Simulation summary

formula; symmetry; system; functional; cell volume per atom [Å3/atom]; measured
Ga5Al3TeSe7; P3m1, no. 156; -2.25% (0001) biaxial strain; PET-OMat-S+D3(BJ) (machine-learned potential); 24; -
AgTi6S12; C2/m, no. 12; -; DFT-r2SCAN; 20; -
rock-salt TiN; Fm-3m; -; DFT-PBEsol; 9; volume 9.51 Å³/atom (diffraction)
HfInN2; P4/mmm, no. 123; (3,3) superlattice; PET-OMat-S (machine-learned potential); 13; -
InNbO4; Pnc2, no. 30; -; r²SCAN+D3(BJ)+SOC; 12; InNbO4 (P2/c): volume 11.96 Å³/atom (diffraction)
Hf2GaBi3; P-4m2, no. 115; -3% (001) biaxial strain; DFT-r2SCAN; 23; -
SnSi4Ge5; Imm2, no. 44; -; DFT-PBEsol; 23; -
NiAs-type AlAs; P6_3/mmc, no. 194; -; DFT-r2SCAN; 18; AlAs (F-43m): volume 22.67 Å³/atom (diffraction)
InTaO4; Cmmm, no. 65; +3% (001) biaxial strain; DFT-PBEsol; 13; unstrained InTaO4 (P2/c): volume 11.98 Å³/atom (diffraction)
Ge8SnSi; Cm, no. 8; -; DFT-r2SCAN; 24; -
Ca5Co2Sc2O12; C2, no. 5; -; r²SCAN+U; 12; -
Ag2Al2S3Te; C2, no. 5; ε_[001] = +1.6%, uniaxial; DFT-r2SCAN; 23; -